DFT results

Within PBEsol+DMFT, nickel diselenide (NiSe2) in R-3m is found to have an electronic heat capacity coefficient γ of 6.144 mJ/(mol K²). Measurements on NiSe2 (Pa-3) find a Sommerfeld coefficient of 8.49 mJ/(mol K²) (by heat capacity).
Within r2SCAN+rVV10, K2IrBr2Cl4 in I4/mmm is found to have an energy above hull of 7 meV/atom, a cohesive energy of 3.31 eV/atom, a states at Fermi level of 0.55 per eV per atom, an unenhanced Sommerfeld coefficient of 11.70 mJ/(mol K²), a density of 4.03 g/cm³ and a formation energy with spin-orbit coupling of -1.362 eV/atom.